Q: What does SevenNet-0 (machine-learned potential) give for CaB₂Te₄ (Cccm) (remark: without LO-TO splitting)?
A: The highest Γ-point phonon frequency is 653 cm^-1.

Task: estimate the r²SCAN result for PdMgTe (F4̄3m) (remark: without LO-TO splitting).
Answer: highest Γ-point phonon frequency 196 cm^-1

Task: estimate the r²SCAN result for magnesium metaniobate (MgNb₂O₆) (P2₁/c) (remark: without LO-TO splitting).
Answer: highest Γ-point phonon frequency 865 cm^-1
Experiment gives MgNb2O6 (Pbcn) a highest zone-centre phonon of 906.8 cm⁻¹ (powder, doped, Raman).

Q: What does r²SCAN give for trirutile zinc tantalate (under uniaxial strain of -3% in the [001] direction) (remark: without LO-TO splitting)?
A: The highest Γ-point phonon frequency is 894 cm^-1.

Q: What does HSE give for SnAg₂STe₂ (P3m1) (remark: without LO-TO splitting)?
A: The highest Γ-point phonon frequency is 216 cm^-1.

Q: What does HSEsol give for B1 scandium monosulphide (under uniaxial strain of +2.4% in the [110] direction) (remark: without LO-TO splitting)?
A: The highest Γ-point phonon frequency is 345 cm^-1.

Task: estimate the HSE result for Mn2Fe2PdNi (P2/m) (remark: without LO-TO splitting).
Answer: highest Γ-point phonon frequency 267 cm^-1

Task: estimate the r²SCAN result for Cd₃HgSTe₃ (Amm2) (remark: without LO-TO splitting).
Answer: highest Γ-point phonon frequency 245 cm^-1

Task: estimate the rVV10 result for ordered Zr₀.₅Ti₀.₅Te₂ (P2/m) ([010], [100] shear strain component = +5.4%) (remark: without LO-TO splitting).
Answer: highest Γ-point phonon frequency 231 cm^-1

Task: estimate the HSEsol result for Sn₂PtNi (P3̄m1) (in the unit cell of NiPtBi₂) (remark: without LO-TO splitting).
Answer: highest Γ-point phonon frequency 205 cm^-1

Task: estimate the MACE-MPA-0 (machine-learned potential) result for InGaPBi (Cc) (remark: without LO-TO splitting).
Answer: highest Γ-point phonon frequency 299 cm^-1

Q: What does GGA-PBEsol give for Ca₄AsSbO (I4mm) (+1.6% isotropic strain within the (100) plane) (remark: without LO-TO splitting)?
A: The highest Γ-point phonon frequency is 392 cm^-1.